Computed values

## CoScBC (#6), ordered Pm structure with 100% unlike-atom pairs
AM05 results
density of states within about 0.4 eV of the Fermi level: 0.623 states/eV per atom

## MoZrTi₆C₄ (#160)
HSE06 results
density of states within about 0.4 eV of the Fermi level: 0.474 states/eV per atom

## Ni₃Co₃Ir₄ (#123), (1+1) SL
r²SCAN results
density of states within about 0.4 eV of the Fermi level: 1.208 states/eV per atom
spin polarisation near the Fermi level: -24.12 %
largest spin moment on one atom: 2.029 μB

## GaCa₄Sb (#123)
r²SCAN results
density of states within about 0.4 eV of the Fermi level: 0.386 states/eV per atom

## Bi₅InCa₂ (#139), neutral indium-on-bismuth antisite defect (next to 8 Bi and 4 Ca), calculated in a cell of 32 atoms
optB88-vdW results
density of states within about 0.4 eV of the Fermi level: 0.507 states/eV per atom

## MoZrHfN₃ (#186)
PBEsol results
density of states within about 0.4 eV of the Fermi level: 0.457 states/eV per atom
shear modulus (Hill average): 121.4 GPa
Young's modulus (Hill average): 320.0 GPa
elastic constant C11: 472.0 GPa
elastic constant C12: 186.1 GPa
elastic constant C13: 203.2 GPa

## CrN (I4/mmm)
PBEsol results
density of states within about 0.4 eV of the Fermi level: 0.797 states/eV per atom
shear modulus (Hill average): 143.2 GPa
Young's modulus (Hill average): 365.3 GPa
largest spin moment on one atom: 2.132 μB
Poisson's ratio (Hill average): 0.276
longitudinal speed of sound in a polycrystal: 8.439 km/s
expt.: CrN (B1-NaCl, Fm-3m): Young's modulus = 400 GPa; CrN (Fm-3m): Poisson's ratio = 0.22 (film); CrN (orthorhombic antiferromagnetic, Pnma): ordered moment = 2.36 μB (for Cr, neutron diffraction)

## Nb₆Si₅ (#15)
PBEsol results
density of states within about 0.4 eV of the Fermi level: 0.532 states/eV per atom

## GaNi₄Sc (#65), neutral gallium-on-scandium antisite defect, calculated in a cell of 36 atoms
r²SCAN results
density of states within about 0.4 eV of the Fermi level: 0.665 states/eV per atom

## U₄B₃C₅ (#25)
r²SCAN results
density of states within about 0.4 eV of the Fermi level: 1.115 states/eV per atom

## BiInMg₂ (#123)
HSE12s results
density of states within about 0.4 eV of the Fermi level: 0.322 states/eV per atom

## BiSnAg₂Au₂ (#63)
MS0 results
density of states within about 0.4 eV of the Fermi level: 0.348 states/eV per atom